Calculated properties

According to HSE06, CsCoHP$_3$O$_{10}$ (space group C2) has a largest magnitude of the magnetisation integrated over one Co-centred atomic sphere of 3.19 Bohr magnetons.
At the HSE06 level, Mn$_2$Cl$_3$F (space group C2/m) shows a largest magnitude of the magnetisation integrated over one Mn-centred atomic sphere of 4.27 Bohr magnetons.
At the HSE06 level, cubic perovskite KUO$_3$ shows a largest magnitude of the magnetisation integrated over one U-centred atomic sphere of 0.90 Bohr magnetons. In experiments on it, the ordered moment is 0.2 μB (for U, roughly, at a low temperature, by neutron diffraction, on a powder).